Computed values

[HSE06] trigonal MgCdMnTe3 [P3m1]: theoretical band gap = 2.48 eV
[r2SCAN] cubic Rb2AgInF6 [Fm-3m]: theoretical band gap = 2.35 eV
[r²SCAN with spin–orbit coupling] NaCl-type barium monosulfide: r2SCAN gap with the coupling = 2.51 eV [experimental value: band gap 3.81 eV (NaCl type, single crystal, 2 K, indirect, X conduction band to Γ valence band)]
[r2SCAN] monoclinic Li3Pa2USe6 [C2/m]: electrons per atom (filled shells, Se 4p) = 4.6, band centre from the Fermi level (filled shells, Se 4p) = -3.75 eV
[EV93] triclinic K2Bi2O5 [P1]: mean electronic relative permittivity = 3.628, long-wavelength refractive index (mean over directions) = 1.905
[r²SCAN+rVV10 with HSE06 band edges] orthorhombic BiInS3 [Pnma], vanadium substitutional on In: zero phonon line (electron capture at charge +1) = 1.37 eV, relaxation energy (electron capture at charge +1) = 0.73 eV, mean phonon energy (electron capture at charge +1) = 25 meV, lower bound on the Huang Rhys factor (electron capture at charge +1) = 28.8, classical barrier to nonradiative capture (electron capture at charge +1) = 0.14 eV, emission peak if radiative (electron capture at charge +1) = 0.64 eV
[PBEsol] orthorhombic TiAuZnGa [Pmmm]: lowest optical phonon at the zone centre (negative if imaginary) = 92.23 cm⁻¹
[LDA] tetragonal Ir3Ga [I4/mcm]: density of states within about 0.2 eV of the Fermi level = 0.860 states/eV per atom
[r²SCAN+rVV10] triclinic C15H13N3O2 [P-1]: elastic constant (C44) = 7.2 GPa, elastic constant (C55) = 4.8 GPa, elastic constant (C66) = 3.5 GPa, elastic constant (C14) = -0.6 GPa, elastic constant (C15) = -0.7 GPa, elastic constant (C16) = -0.6 GPa
[r²SCAN+rVV10] rhombohedral Cs3Ce3PuSe8 [R-3m]: field gradient Vzz (Cs) = -11.3 ×10²¹ V/m², field gradient's asymmetry (Cs) = 0.54, quadrupole coupling size (Cs) = 0.939 MHz, highest NQR line (Cs) = 0.195 MHz
[OFR2] rhombohedral ordered Mg0.4Cd0.6S [R-3m]: theoretical smallest direct gap = 1.266 eV
[r²SCAN with spin–orbit coupling] BiInO4 [P2/c], holes (remark: The undoped crystal's own electrons and holes change the coefficient by 10 μV/K or more up to 10¹⁹ per cm³ at 300 K, up to 10²⁰ at 600 K and up to 10²¹ at 900 K, and the second set's often at heavier doping and lower temperature too. Those values, of which some even have their sign reversed, hang on the gap, and on giving electrons and holes the same relaxation time. r2SCAN usually makes a gap too narrow. HSE06 gives these bands a gap of 1.16 eV): highest power factor over relaxation time (300 K) = 23 ×10¹⁰ W/(m K² s), highest power factor over relaxation time (600 K) = 29 ×10¹⁰ W/(m K² s), highest power factor over relaxation time (900 K) = 27 ×10¹⁰ W/(m K² s)
[PET-OMat-S (machine-learned potential)] hexagonal HfPtSi [P63mc]: formation energy = -1.00 eV/atom
[PBEsol] tetragonal La2FeIrPd2Sb4 [P4mm], 1:1 superlattice: volume = 21.2 Å³/atom
[r²SCAN+rVV10] CaInSe2 [P4/mmm]: mean Bader basin volume (Ca) = 13.7 Å³, mean Bader basin volume (In) = 21.2 Å³, mean Bader basin volume (Se) = 33.4 Å³
[HSE06] rhombohedral Ca2AsI [R-3m]: theoretical band gap = 2.25 eV
[r2SCAN] orthorhombic Hf3AlAs [Cmcm]: density = 10.15 g/cm³, mean distance to the nearest neighbour = 2.638 Å, lattice constant a = 3.552 Å, lattice constant b = 12.53 Å, lattice constant c = 9.370 Å, mean distance from the As site to its 6 nearest neighbours = 2.607 Å
[r²SCAN with spin–orbit coupling] triclinic Sr5Mo2N7 [P-1] (remark: The undoped crystal's own electrons and holes change the coefficient by 10 μV/K or more up to 10¹⁸ per cm³ at 900 K, and the second set's often at heavier doping and lower temperature too. Those values hang on the gap, and on giving electrons and holes the same relaxation time. r2SCAN usually makes a gap too narrow. HSE06 gives these bands a gap of 2.09 eV; The holes are so heavy that they may hop rather than move in bands, which the calculation assumes): undoped conductivity over relaxation time (900 K) = 0.00097 ×10¹⁸ per Ω m s
[PBE0@PBE] trigonal Cd3SSe2 [P3m1]: theoretical band gap = 2.18 eV
[r²SCAN+rVV10] Rh(111) on wurtzite-structured ZnO(10−10): spacing = 2.09 Å
[r²SCAN+U] trigonal CrSnTaO6 [P-31c]: Curie Weiss temperature = -12 K
[r²SCAN shifted to the HSE06 gap] rhombohedral Ca2AgRh3O8 [R3m]: refractive index at 589 nm (across c) = 1.90, refractive index at 589 nm (along c) = 2.82
[an estimate of Ce³⁺'s light (r²SCAN+U ΔSCF and a learned potential's force constants)] LaAlI6 [P-1]: estimated Stokes shift of Ce³⁺ = 0.12 eV, estimated width of each of Ce³⁺'s two emission bands at 300 K = 133 meV
[r2SCAN] Co2Ga2Ge [P-3m1], (0001) surface, ending in Ga over Co: surface energy = 1.64 J/m2
[HSE06] ZnInAlGeSb4 [I-4]: theoretical least direct gap = 0.68 eV, density = 5.25 g/cm³, energy above competing phases = 24 meV/atom
[r²SCAN+U shifted to the HSE06 gap] orthorhombic RbMnHfF7 [Cmcm]: refractive index at 589 nm (along a) = 1.51, refractive index at 589 nm (along b) = 1.50, refractive index at 589 nm (along c) = 1.50
[r²SCAN+rVV10] tetragonal Zn2SiTe4 [I-42m]: mean on site force constant (Zn) = 86 N/m, mean on site force constant (Si) = 184 N/m, mean on site force constant (Te) = 117 N/m
[HISS] tetragonal ScPdCuGe2 [I-4m2], under biaxial strain of -3.6% in the (001) plane (remark: without LO-TO splitting): highest zone-center phonon = 319 cm-1
[LAK] KLiBeTe2 [P3m1]: hole mass (harmonic mean over directions) = 0.528 m_e
[r2SCAN] orthorhombic Zr7Co2Pd2 [Imm2]: states at the Fermi level per eV per atom of its element (Zr 4d) = 0.96, states at the Fermi level per eV per atom of its element (Co 3d) = 0.57, states at the Fermi level per eV per atom of its element (Pd 4d) = 0.19
[r²SCAN+rVV10] Li2CdSnSe4 [Pna21]: electrons per atom (filled shells, Cd 4d) = 10, band centre from the valence band top (filled shells, Cd 4d) = -7.55 eV, electrons per atom (filled shells, Sn 5s) = 1.2, band centre from the valence band top (filled shells, Sn 5s) = -7.56 eV, electrons per atom (filled shells, Sn 5p) = 2.0, electrons per atom (filled shells, Se 4p) = 4.9
[PBEsol] rhombohedral Zr3Ge3N8 [R-3m]: lowest optical phonon at the zone centre (negative if imaginary) = 91.99 cm⁻¹, mean electronic relative permittivity = 9.409, mean lattice thermal conductivity at 300 K = 5.692 W/(m K), lattice thermal conductivity across the c axis at 300 K = 4.873 W/(m K), lattice thermal conductivity along the c axis at 300 K = 7.331 W/(m K), mean lattice thermal conductivity at 300 K with a single isotope of each element = 5.733 W/(m K)